Calculated properties

r²SCAN with HSE06's shift gives glassy germanium-antimony-selenium (37 at.% Ge, 5 at.% Sb and 58 at.% Se) (remark: a learned potential made the glass) a n at 1550 nm of 2.961. DFT-r2SCAN predicts that YCrAl5 in No. 123 has an interband part of Im ε(ω) at a photon energy of 3 eV of 19 and an interband part of Im ε(ω) at a photon energy of 5 eV of 9.3. DFT-r2SCAN gives glassy Si18.3Al15.8Ti1.8O64 (remark: a learned potential made the glass) a calculated band gap E_g including band-tail states of 3.192 eV. r²SCAN + spin-orbit coupling predicts that hole-type charge carriers in lanthanum triiodide in No. 63 has a 900 K Seebeck coefficient when doped to 1e+18 carriers per cubic centimeter of 612 μV/K, a 900 K Seebeck coefficient when doped to 1e+19 carriers per cubic centimeter of 415 μV/K, a 900 K Seebeck coefficient when doped to 1e+20 carriers per cubic centimeter of 226 μV/K and a 900 K Seebeck coefficient when doped to 1e+21 carriers per cubic centimeter of 85 μV/K. r²SCAN+U gives Mn3SiO8 in No. 12 a crystal density of 5.00 g/cm³ and a decomposition energy ΔE_d (compound minus competing phases) of 43 meV/atom. r²SCAN + spin-orbit coupling predicts that MgNb4O10 in No. 1 (remark: The undoped crystal's own electrons and holes change the coefficient by 10 μV/K or more up to 10¹⁹ per cm³ at 600 K and up to 10²⁰ at 900 K, and the second set's often at heavier doping and lower temperature too. Those values, of which some even have their sign reversed, hang on the gap, and on giving electrons and holes the same relaxation time. r2SCAN usually makes a gap too narrow. HSE06 gives these bands a gap of 1.26 eV) has a thermopower S at 300 K (undoped, direction of third-highest electrical conductivity) of 279 μV/K, a thermopower S at 600 K (undoped, direction of third-highest electrical conductivity) of 83 μV/K and a thermopower S at 900 K (undoped, direction of third-highest electrical conductivity) of -29 μV/K. DFT-r2SCAN predicts that ScMn10Si2 in No. 63 has a scandium 3d occupation number per atom of 1.9, a band center ε_3d − E_F of occupied Sc states of -2.00 eV, a manganese 3d occupation number per atom of 5.7, a band center ε_3d − E_F of occupied Mn states of -2.87 eV, a silicon 3p occupation number per atom of 3.5 and a band center ε_3p − E_F of occupied Si states of -4.09 eV. HSE06 + spin-orbit coupling gives holes in Ag2CdSiTe4 in I-42m a 300 K Seebeck coefficient when doped to 1e+18 carriers per cubic centimeter of 384 μV/K, a 300 K Seebeck coefficient when doped to 1e+19 carriers per cubic centimeter of 215 μV/K, a 300 K Seebeck coefficient when doped to 1e+20 carriers per cubic centimeter of 104 μV/K and a 300 K Seebeck coefficient when doped to 1e+21 carriers per cubic centimeter of 46 μV/K. HSE06 + spin-orbit coupling predicts that holes in Na2Te in Fm-3m has a 900 K Seebeck coefficient when doped to 1e+18 carriers per cubic centimeter of 775 μV/K, a 900 K Seebeck coefficient when doped to 1e+19 carriers per cubic centimeter of 576 μV/K, a 900 K Seebeck coefficient when doped to 1e+20 carriers per cubic centimeter of 379 μV/K and a 900 K Seebeck coefficient when doped to 1e+21 carriers per cubic centimeter of 192 μV/K. DFT-HSE06 predicts that Co on W's site in amorphous WO3 (mean over sites) (remark: this method failed its lab check; a learned potential made the glass; only 2 of 6 sites gave a value) has a defect U_eff, charge state -3 of 0.66 eV. DFT-r2SCAN gives Y6C2Se2S in C2/m a bulk elastic modulus of 87 GPa. r²SCAN+rVV10 with HSE06 band edges gives P on S's site in wurtzite CdS in P63mc (in the growth that favours it most) (remark: further charges may be stable) a formation energy for E_F in the middle of the band gap of 1.16 eV. DFT-r2SCAN gives forsterite (Mg2SiO4) in Pnma (remark: without LO-TO splitting) a highest-frequency Γ mode without LO–TO splitting of 986 1/cm. As measured, it has a highest zone-centre phonon of 975 cm⁻¹ (293 K, polarized Raman spectroscopy). DFT-r2SCAN predicts that TiV4Fe5 in No. 123 has an unscreened Drude plasma energy of 4.61 eV, a minimum unscreened ħω_p over polarizations of 4.33 eV, an energy of the lowest-lying plasmon of 15.91 eV, a solar absorptance at zero transmittance of 42 %, a daylight transmittance of a 10 nm film of 25 % and a hyperbolic bandwidth of 0.00 eV. DFT-r2SCAN predicts that SrZr2ON2 in No. 164 has a bulk elastic modulus of 168 GPa. anisotropic Eliashberg theory in r²SCAN predicts that Ti2MoCu in No. 123 (spin-orbit: if heavy) has a superconducting transition temperature from anisotropic Eliashberg theory in r2SCAN, including any correction for spin-orbit coupling of 4.3 K. DFT-r2SCAN gives the (110) surface of GaAl4Sb5 in Imm2 a surface energy of 0.8 J/m2. DFT-r2SCAN predicts that a random solid solution of Cu2CdSi0.875Ge0.125S4 in No. 31 has a mixing enthalpy ΔH_mix of 0.4 meV/atom, a symmetric Margules parameter W of 0.026 eV per shared site, a crystal density of 4.34 g/cm³ and an excess volume over the linear Vegard interpolation between end members of 0.0 %. DFT-r2SCAN gives Zn2BeS3 in No. 36 a crystal density of 3.67 g/cm³, a decomposition energy ΔE_d (compound minus competing phases) of 37 meV/atom and a cohesion energy of 3.63 eV per atom. DFT-r2SCAN predicts that VNi12Cu3 in No. 123 has a mean net atomic charge of V from Bader analysis of 1.17 e, a mean net atomic charge of Ni from Bader analysis of -0.11 e and a mean net atomic charge of Cu from Bader analysis of 0.04 e. r²SCAN+rVV10 predicts that GeBr2F10 in No. 14 has an effective mass of electrons of 2.40 m_e. DFT-r2SCAN predicts that Nb5Te4 on CdZnTe2(110) has an interfacial energy γ of 0.38 J/m2. HSE06 + spin-orbit coupling gives conduction-band electrons in Mg4ZrN4 in No. 2 a 300 K Seebeck coefficient when doped to 1e+18 carriers per cubic centimeter of -366 μV/K, a 300 K Seebeck coefficient when doped to 1e+19 carriers per cubic centimeter of -179 μV/K and a 300 K Seebeck coefficient when doped to 1e+20 carriers per cubic centimeter of -53 μV/K. DFT-r2SCAN predicts that Cu8PdPt in No. 83 has a softest optical mode frequency at q = 0 (negative if unstable) of 99.63 1/cm. HSE06 + spin-orbit coupling predicts that conduction-band electrons in IrSi3P3 in No. 4 has a 300 K Seebeck coefficient when doped to 1e+18 carriers per cubic centimeter of -522 μV/K, a 300 K Seebeck coefficient when doped to 1e+19 carriers per cubic centimeter of -328 μV/K, a 300 K Seebeck coefficient when doped to 1e+20 carriers per cubic centimeter of -158 μV/K and a 300 K Seebeck coefficient when doped to 1e+21 carriers per cubic centimeter of -53 μV/K. r²SCAN+U predicts that RbMnPuO6 in No. 149 has an E_above_hull of 126 meV/atom and a crystal density of 5.37 g/cm³. DFT-r2SCAN gives CaAgSn2 in No. 139 an average QTAIM atomic volume of Ca of 13.8 Å3, an average QTAIM atomic volume of Ag of 23.3 Å3 and an average QTAIM atomic volume of Sn of 29.7 Å3. r²SCAN with HSE06 band edges gives Ba vacancy in Ba3SrO4 in Cmmm (site 2a at 0 0 0, in the growth that favours it most) (remark: further charges may be stable) a formation energy for E_F in the middle of the band gap of -0.30 eV. DFT-r2SCAN gives GaSb3(PO4)6 in No. 146 a calculated direct band gap with SOC of 3.79 eV. r²SCAN+D3 predicts that glassy gallium-germanium-selenium (9 at.% Ga, 32 at.% Ge and 59 at.% Se) (remark: a learned potential made the glass) has a per-atom formation energy of -0.265 eV per atom. r²SCAN+rVV10 gives SnGe3S4 in Pm a single-crystal elastic constant C11 of 39.9 GPa, a single-crystal elastic constant C12 of 36.7 GPa, a single-crystal elastic constant C13 of 10.8 GPa, a single-crystal elastic constant C22 of 95.2 GPa, a single-crystal elastic constant C23 of 16.2 GPa and a single-crystal elastic constant C33 of 49.5 GPa. r²SCAN+rVV10 gives P and Se on each other's sites in Sr2P2Se6 in P21/c (charge: 0) an E_f (close antisite pair) of 3.62 eV.